| crystal | symmetry | case | functional | result | measured |
|---|---|---|---|---|---|
| Mg1 N2 Ti1 | R-3m | - | DFT-HSE06 | calculated smallest direct band-gap energy Eg,dir 2.56 eV; calculated electronic band gap Eg with SOC included 1.28 eV | - |
| Bi1 H1 S2 | Pnma | - | r²SCAN+rVV10 | calculated smallest direct band-gap energy Eg,dir 2.41 eV; calculated electronic band gap Eg with SOC included 1.27 eV | - |
| C18H15NO3 | P-1 | - | DFT-HSE06 | calculated smallest direct band-gap energy Eg,dir 3.36 eV; calculated electronic band gap Eg with SOC included 3.36 eV | - |
| NaSrCrO4 | P21/m | - | DFT-HSE06 | calculated smallest direct band-gap energy Eg,dir 2.49 eV | - |
| KNaAgBr3 | P21/m | - | DFT-HSE06 | calculated smallest direct band-gap energy Eg,dir 3.59 eV; calculated electronic band gap Eg with SOC included 3.52 eV | - |
| Cs2 F5 K1 O1 Ru1 | I4mm | - | DFT-HSE06 | calculated smallest direct band-gap energy Eg,dir 3.33 eV | - |
| C18H13AuFP | P-1 | - | DFT-HSE06 | calculated smallest direct band-gap energy Eg,dir 3.87 eV; calculated electronic band gap Eg with SOC included 3.71 eV; calculated minimum vertical band gap in the presence of SOC 3.77 eV | - |
| Pb7Bi4Se13 | C2/m | - | r²SCANh | calculated smallest direct band-gap energy Eg,dir 1.25 eV | band gap 0.23 eV (diffuse reflectance) |
| BiNbO4 | C2/c | - | DFT-HSE06 | calculated smallest direct band-gap energy Eg,dir 3.76 eV | BiNbO4 (P-1): band gap 3.36 eV (powder, diffuse reflectance) |
| Ba2 I2 Se1 | R-3m | - | r²SCAN+rVV10 | calculated smallest direct band-gap energy Eg,dir 3.32 eV; calculated electronic band gap Eg with SOC included 2.83 eV | - |
| C6H8N2O6 | P-1 | - | DFT-HSE06 | calculated smallest direct band-gap energy Eg,dir 4.27 eV; calculated electronic band gap Eg with SOC included 4.22 eV | - |
| rocksalt calcium monotelluride | - | - | DFT-HSE06 | calculated smallest direct band-gap energy Eg,dir 3.51 eV; calculated electronic band gap Eg with SOC included 1.98 eV | optical gap 4.1 eV |
| Pd1 Rb2 Sb2 | Cmcm | - | r²SCAN+rVV10 | calculated smallest direct band-gap energy Eg,dir 1.09 eV; calculated electronic band gap Eg with SOC included 0.94 eV | - |
| Li3PuSe3 | R-3 | - | DFT-HSE06 | calculated smallest direct band-gap energy Eg,dir 2.61 eV | - |
| Ba7BrClF12 | P-6 | - | DFT-HSE06 | calculated smallest direct band-gap energy Eg,dir 7.01 eV; calculated electronic band gap Eg with SOC included 6.91 eV | - |
| Ca1 Se5 Sr4 | I4/mmm | - | DFT-HSE06 | calculated smallest direct band-gap energy Eg,dir 3.09 eV; calculated electronic band gap Eg with SOC included 2.88 eV; calculated minimum vertical band gap in the presence of SOC 2.95 eV | - |
| Co1 F6 Zn2 | R3 | - | DFT-HSE06 | calculated smallest direct band-gap energy Eg,dir 4.47 eV | - |
| Pt0.75Pd0.25S | P42/m | random alloy | DFT-HSE06 | calculated smallest direct band-gap energy Eg,dir 1.23 eV; calculated bowing parameter b of the energy gap 0.62 eV | - |
| As2 Pb3 S4 Te2 | R-3m | - | r²SCAN+rVV10 | calculated smallest direct band-gap energy Eg,dir 0.43 eV; calculated electronic band gap Eg with SOC included 0.27 eV | - |
| Ag2 Cs2 Ge1 S4 | Fddd | - | DFT-HSE06 | calculated smallest direct band-gap energy Eg,dir 3.10 eV; calculated electronic band gap Eg with SOC included 3.07 eV | - |
| YGaI4 | C2/m | - | r²SCAN+rVV10 | calculated smallest direct band-gap energy Eg,dir 1.38 eV; calculated electronic band gap Eg with SOC included 1.30 eV | - |
| ordoñezite (zinc antimonate) | - | r2SCAN-optimized structure | HISS | calculated smallest direct band-gap energy Eg,dir 3.89 eV | band gap 3.38 eV (tri-rutile, single crystal, optical absorption) |
| Ca2 Ni1 O6 Po1 | P21/c | - | DFT-HSE06 | calculated smallest direct band-gap energy Eg,dir 1.98 eV; calculated electronic band gap Eg with SOC included 2.00 eV | - |
| Hg1 K6 S4 | P63mc | - | DFT-HSE06 | calculated smallest direct band-gap energy Eg,dir 2.66 eV; calculated electronic band gap Eg with SOC included 2.65 eV; calculated minimum vertical band gap in the presence of SOC 2.65 eV | - |